Computed values

With BLYP, we obtain for chromium sulfide (CrS) (space group C2/c, #15) a spin magnetic moment of Cr of 3.19 μ_B. When CrS (C2/c) is measured, the ordered moment is 3.4 μB (monoclinic, for Cr, neutron diffraction).
With B3LYP, we obtain for L12 CrPt<sub>3</sub> a spin magnetic moment of Cr of 3.36 μ_B and a spin magnetic moment of Pt of 0.23 μ_B. Experimentally, CrPt3 (Pm-3m) has an ordered moment of 2.88 μB (for Cr, polarized neutron diffraction) and an ordered moment of 0.27 μB (Cu3Au (L1_2) type, for Pt, 298 K, antiparallel to Cr moment, neutron diffraction).